Formula & Symmetry & measured & Method & Result \\
\hline
orthorhombic Pd2IrBa6 & Pnnm, #58 & - & r2SCAN meta-GGA & energy above the hull (EAH) 17 meV atom⁻¹; E_coh per atom 3.43 eV per atom; Fermi-level density of states 0.64 per eV per atom; bare Sommerfeld coefficient 13.59 mJ/(mol K²); volumetric mass density 5.13 g/cc; formation energy with SOC -0.354 eV per atom \\
tetragonal Ga2AuTi5 & I4/mcm, #140 & - & r2SCAN meta-GGA & energy above the hull (EAH) 68 meV atom⁻¹; E_coh per atom 4.48 eV per atom; Fermi-level density of states 0.63 per eV per atom; bare Sommerfeld coefficient 11.92 mJ/(mol K²); volumetric mass density 7.14 g/cc; formation energy with SOC -0.432 eV per atom \\
trigonal RhCu2K3F9 & P-3m1, #164 & - & r2SCAN meta-GGA & energy above the hull (EAH) 33 meV atom⁻¹; E_coh per atom 3.89 eV per atom; Fermi-level density of states 0.17 per eV per atom; bare Sommerfeld coefficient 5.9 mJ/(mol K²); volumetric mass density 4.25 g/cc \\
orthorhombic Sn2Ni5La & Immm, #71 & - & r2SCAN meta-GGA & energy above the hull (EAH) 148 meV atom⁻¹; E_coh per atom 4.43 eV per atom; Fermi-level density of states 0.86 per eV per atom; bare Sommerfeld coefficient 16.16 mJ/(mol K²); volumetric mass density 8.38 g/cc; formation energy with SOC -0.214 eV per atom \\
orthorhombic lanthanum dialuminide (LaAl2) & Imma, #74 & LaAl2 (Fd-3m): density 4.74 g/cm³ (X-ray density); LaAl2 (cubic Laves, Fd-3m): Sommerfeld coefficient 11.01 mJ/(mol K²) (specific heat) & r2SCAN meta-GGA & energy above the hull (EAH) 56 meV atom⁻¹; E_coh per atom 4.19 eV per atom; Fermi-level density of states 0.67 per eV per atom; bare Sommerfeld coefficient 4.77 mJ/(mol K²); volumetric mass density 4.43 g/cc \\
rhombohedral Bi3Ti3Hf & R-3, #148 & - & r2SCAN meta-GGA & energy above the hull (EAH) 68 meV atom⁻¹; E_coh per atom 4.08 eV per atom; Fermi-level density of states 0.44 per eV per atom; bare Sommerfeld coefficient 7.35 mJ/(mol K²); volumetric mass density 9.31 g/cc; formation energy with SOC -0.155 eV per atom \\
TaIr & P4/mmm & - & r2SCAN meta-GGA & energy above the hull (EAH) 1 meV atom⁻¹; E_coh per atom 8.19 eV per atom; Fermi-level density of states 0.68 per eV per atom; bare Sommerfeld coefficient 3.20 mJ/(mol K²); volumetric mass density 19.58 g/cc; formation energy with SOC -0.654 eV per atom \\
rhombohedral Pu2ThC2 & R-3m, #166 & - & r2SCAN meta-GGA & energy above the hull (EAH) 10 meV atom⁻¹; E_coh per atom 5.79 eV per atom; Fermi-level density of states 1.34 per eV per atom; bare Sommerfeld coefficient 15.75 mJ/(mol K²); volumetric mass density 11.36 g/cc; formation energy with SOC -0.278 eV per atom \\
tetragonal Ga8CoLu2 & P4/mmm, #123 & Sommerfeld coefficient 4 mJ/(mol K²) (from 1.8 to 10 K, from the heat capacity, on single crystals) & r2SCAN meta-GGA & energy above the hull (EAH) 0.0 meV atom⁻¹; E_coh per atom 3.74 eV per atom; Fermi-level density of states 0.35 per eV per atom; bare Sommerfeld coefficient 9.0 mJ/(mol K²); volumetric mass density 8.61 g/cc \\
cubic Rh7Ni & Fm-3m, #225 & - & r2SCAN meta-GGA & energy above the hull (EAH) 18 meV atom⁻¹; E_coh per atom 5.32 eV per atom; Fermi-level density of states 1.07 per eV per atom; bare Sommerfeld coefficient 20.24 mJ/(mol K²); volumetric mass density 12.01 g/cc \\
Sr2ZnOsO6 & I4/m & - & r2SCAN meta-GGA & energy above the hull (EAH) 0.0 meV atom⁻¹; E_coh per atom 5.18 eV per atom; Fermi-level density of states 0.42 per eV per atom; bare Sommerfeld coefficient 9.9 mJ/(mol K²); volumetric mass density 7.09 g/cc; formation energy with SOC -2.158 eV per atom \\
cubic AlCo4Hf & F-43m, #216 & - & r2SCAN meta-GGA & energy above the hull (EAH) 89 meV atom⁻¹; E_coh per atom 5.09 eV per atom; Fermi-level density of states 1.07 per eV per atom; bare Sommerfeld coefficient 15.18 mJ/(mol K²); volumetric mass density 9.52 g/cc; formation energy with SOC -0.282 eV per atom \\
tetragonal AlCo5Mg2B2 & P4/mbm, #127 & - & r2SCAN meta-GGA & energy above the hull (EAH) 19 meV atom⁻¹; E_coh per atom 4.52 eV per atom; Fermi-level density of states 0.40 per eV per atom; bare Sommerfeld coefficient 9.5 mJ/(mol K²); volumetric mass density 6.18 g/cc \\
orthorhombic Al3ZnSc2 & Pmm2, #25 & - & r2SCAN meta-GGA & energy above the hull (EAH) 11 meV atom⁻¹; E_coh per atom 3.88 eV per atom; Fermi-level density of states 0.41 per eV per atom; bare Sommerfeld coefficient 5.82 mJ/(mol K²); volumetric mass density 3.64 g/cc \\
tetragonal In4AuPt3Ba2 & P-4m2, #115 & - & r2SCAN meta-GGA & energy above the hull (EAH) 23 meV atom⁻¹; E_coh per atom 4.17 eV per atom; Fermi-level density of states 0.49 per eV per atom; bare Sommerfeld coefficient 11.6 mJ/(mol K²); volumetric mass density 10.05 g/cc; formation energy with SOC -0.736 eV per atom \\
cubic V4TaZr & F-43m, #216 & - & r2SCAN meta-GGA & energy above the hull (EAH) 77 meV atom⁻¹; E_coh per atom 5.38 eV per atom; Fermi-level density of states 1.38 per eV per atom; bare Sommerfeld coefficient 19.44 mJ/(mol K²); volumetric mass density 8.39 g/cc; formation energy with SOC 0.006 eV per atom \\
Pd13Al5 & C2/m & - & r2SCAN meta-GGA & energy above the hull (EAH) 0.0 meV atom⁻¹; E_coh per atom 4.67 eV per atom; Fermi-level density of states 0.24 per eV per atom; bare Sommerfeld coefficient 10.3 mJ/(mol K²); volumetric mass density 9.69 g/cc \\
tetragonal AuMn4Zr5 & P4/mmm, #123 & - & r2SCAN meta-GGA & energy above the hull (EAH) 121 meV atom⁻¹; E_coh per atom 4.61 eV per atom; Fermi-level density of states 0.73 per eV per atom; bare Sommerfeld coefficient 17.2 mJ/(mol K²); volumetric mass density 7.57 g/cc; formation energy with SOC -0.138 eV per atom \\
trigonal InMn2Cs3Br9 & P-3m1, #164 & - & r2SCAN+U+rVV10 & energy above the hull (EAH) 47 meV atom⁻¹; Fermi-level density of states 0.20 per eV per atom; bare Sommerfeld coefficient 6.9 mJ/(mol K²); volumetric mass density 4.57 g/cc \\
orthorhombic GaCo3La2 & Fmmm, #69 & - & r2SCAN meta-GGA & energy above the hull (EAH) 144 meV atom⁻¹; E_coh per atom 4.26 eV per atom; Fermi-level density of states 0.66 per eV per atom; bare Sommerfeld coefficient 9.30 mJ/(mol K²); volumetric mass density 7.01 g/cc \\
cubic Pt2LaCa & Fm-3m, #225 & - & r2SCAN meta-GGA & energy above the hull (EAH) 59 meV atom⁻¹; E_coh per atom 5.43 eV per atom; Fermi-level density of states 0.45 per eV per atom; bare Sommerfeld coefficient 4.28 mJ/(mol K²); volumetric mass density 10.41 g/cc; formation energy with SOC -1.034 eV per atom \\
orthorhombic Ga2NiZr & Cmcm, #63 & - & r2SCAN meta-GGA & energy above the hull (EAH) 0.0 meV atom⁻¹; E_coh per atom 4.65 eV per atom; Fermi-level density of states 0.48 per eV per atom; bare Sommerfeld coefficient 4.56 mJ/(mol K²); volumetric mass density 7.86 g/cc \\
tetragonal AlNi9Mn2 & P4/mmm, #123 & - & r2SCAN meta-GGA & energy above the hull (EAH) 6 meV atom⁻¹; E_coh per atom 4.60 eV per atom; Fermi-level density of states 0.52 per eV per atom; bare Sommerfeld coefficient 14.8 mJ/(mol K²); volumetric mass density 8.30 g/cc \\
orthorhombic VTiB4 & Immm, #71 & - & r2SCAN meta-GGA & energy above the hull (EAH) 6 meV atom⁻¹; E_coh per atom 6.63 eV per atom; Fermi-level density of states 0.29 per eV per atom; bare Sommerfeld coefficient 4.08 mJ/(mol K²); volumetric mass density 4.84 g/cc \\
orthorhombic AuYSrSi3 & Fmmm, #69 & - & r2SCAN meta-GGA & energy above the hull (EAH) 34 meV atom⁻¹; E_coh per atom 4.63 eV per atom; Fermi-level density of states 0.41 per eV per atom; bare Sommerfeld coefficient 5.76 mJ/(mol K²); volumetric mass density 5.90 g/cc; formation energy with SOC -0.749 eV per atom \\
orthorhombic Fe8Si2B3 & Pmmn, #59 & - & r2SCAN meta-GGA & energy above the hull (EAH) 20 meV atom⁻¹; E_coh per atom 5.26 eV per atom; Fermi-level density of states 0.45 per eV per atom; bare Sommerfeld coefficient 13.9 mJ/(mol K²); volumetric mass density 6.89 g/cc \\
Ag5Au3 & Cmmm & - & r2SCAN meta-GGA & energy above the hull (EAH) 3 meV atom⁻¹; E_coh per atom 3.14 eV per atom; Fermi-level density of states 0.24 per eV per atom; bare Sommerfeld coefficient 4.56 mJ/(mol K²); volumetric mass density 13.51 g/cc; formation energy with SOC -0.064 eV per atom \\
orthorhombic PdSr3 & Cmcm, #63 & - & r2SCAN+rVV10 & energy above the hull (EAH) 14 meV atom⁻¹; E_coh per atom 2.89 eV per atom; Fermi-level density of states 0.46 per eV per atom; bare Sommerfeld coefficient 4.36 mJ/(mol K²); volumetric mass density 3.96 g/cc \\
rhombohedral RuV2C & R-3m, #166 & - & r2SCAN meta-GGA & energy above the hull (EAH) 50 meV atom⁻¹; E_coh per atom 6.27 eV per atom; Fermi-level density of states 0.69 per eV per atom; bare Sommerfeld coefficient 6.52 mJ/(mol K²); volumetric mass density 7.90 g/cc \\
tetragonal InTiZr2 & P4/mmm, #123 & - & r2SCAN meta-GGA & energy above the hull (EAH) 14 meV atom⁻¹; E_coh per atom 4.87 eV per atom; Fermi-level density of states 0.69 per eV per atom; bare Sommerfeld coefficient 6.52 mJ/(mol K²); volumetric mass density 6.76 g/cc \\
orthorhombic PdAgO3 & Cmmm, #65 & - & r2SCAN meta-GGA & energy above the hull (EAH) 12 meV atom⁻¹; E_coh per atom 3.46 eV per atom; Fermi-level density of states 0.41 per eV per atom; bare Sommerfeld coefficient 4.85 mJ/(mol K²); volumetric mass density 7.40 g/cc \\
hexagonal PtMgSr & P-62m, #189 & - & r2SCAN meta-GGA & energy above the hull (EAH) 29 meV atom⁻¹; E_coh per atom 3.83 eV per atom; Fermi-level density of states 0.32 per eV per atom; bare Sommerfeld coefficient 2.25 mJ/(mol K²); volumetric mass density 7.09 g/cc; formation energy with SOC -0.730 eV per atom \\